Calculated properties

crystal; space group; functional; remark; ΔE_f [eV atom⁻¹]; experiment
cubic HfCu4Zn intermetallic; F-43m, no. 216; DFT-LDA; doubtful: it includes the strain energy of another functional's geometry; -0.2; -
tetragonal SmOBr; P4/nmm, no. 129; r²SCAN+rVV10; -; -3.3; formation enthalpy -941.3 kJ/mol (with estimated heat capacities, at 298 K, by Knudsen effusion)